| compound | space group | case | expt. | method | remark | result |
|---|---|---|---|---|---|---|
| S5 V2 | P2₁/m | +1% biaxial strain in the (001) plane | - | r²SCAN+rVV10 | - | atomic volume 20 Å^3/atom |
| Cl6 K1 Mg1 Y1 | P3̄1c | - | - | r²SCAN+rVV10 | - | ⟨V_Bader⟩(K) 21.6 Å³; ⟨V_Bader⟩(Y) 13.9 Å³; ⟨V_Bader⟩(Mg) 5.5 Å³; ⟨V_Bader⟩(Cl) 34.9 Å³ |
| MnFe4B2P | I4/mcm | - | MnFe4B2P (alloy, tetragonal Cr5B3 type, I4/mcm): saturation moment per atom = 0.9387 μB (5 K, SQUID magnetometry) | DFT-r2SCAN | - | net magnetization 1.4 Bohr magnetons per atom |
| L12 TiCo₃ | Pm3̄m | -2.4% biaxial strain in the (110) plane | - | DFT-r2SCAN | doubtful | net magnetization 0.7 Bohr magnetons per atom |